Computed values

black phosphorus [Cmce]
functional: r2SCAN+rVV10
volume per atom: 19.7 Å³ per atom
expt.: volume = 19.03 Å³/atom (293 K, diffraction)

sulfur trioxide [P6322]
functional: WC
volume per atom: 7.5 Å³ per atom
expt.: SO3 (Pna21): volume = 14.49 Å³/atom (diffraction)

MgPt4CuGa2 [R-3m]
functional: r2SCAN meta-GGA
volume per atom: 14.4 Å³ per atom

PbMg2O4 [Fd-3m]
functional: r2SCAN meta-GGA
volume per atom: 11.9 Å³ per atom

Zn3HfO5 [Pbcm]
functional: r2SCAN meta-GGA
volume per atom: 12.1 Å³ per atom

2H-tungsten ditelluride
functional: DFT-LDA
volume per atom: 23.9 Å³ per atom

La4Ir [Pbcm]
functional: DFT (PBEsol)
volume per atom: 31.0 Å³ per atom

epsilon-Cu3Sn [Pmmn], +0.8% biaxial strain in the (001) plane
functional: r2SCAN meta-GGA
volume per atom: 14.1 Å³ per atom
expt.: unstrained Cu3Sn (Pmmn): volume = 14.05 Å³/atom (diffraction)

Zr6AuZn [Pm-3]
functional: PET-OMat-S (machine-learned potential)
volume per atom: 21.0 Å³ per atom

face-centered cubic iridium, +1.6% biaxial strain in the (111) plane
functional: PET-OMAD-S (machine-learned potential)
volume per atom: 14.4 Å³ per atom
expt.: unstrained Ir (Fm-3m): volume = 14.15 Å³/atom (diffraction)

Cs3AgTe [Pnma]
functional: r2SCAN+rVV10
volume per atom: 50.7 Å³ per atom

ZrNiGe [Pnma]
functional: r2SCAN meta-GGA
volume per atom: 15.5 Å³ per atom

Nb3Co2Rh [Cm]
functional: PET-OMat-S (machine-learned potential)
volume per atom: 14.9 Å³ per atom

GeSi5N8 [F-43m], -0.8% uniaxial strain along [111]
functional: PET-OMat-S (machine-learned potential)
volume per atom: 8.6 Å³ per atom

Cu2ZnBr4 [P-42m], at 4.5 GPa
functional: AM05
volume per atom: 22.3 Å³ per atom

In2PbBi2 [C2/m]
functional: DFT (PBEsol)
volume per atom: 28.9 Å³ per atom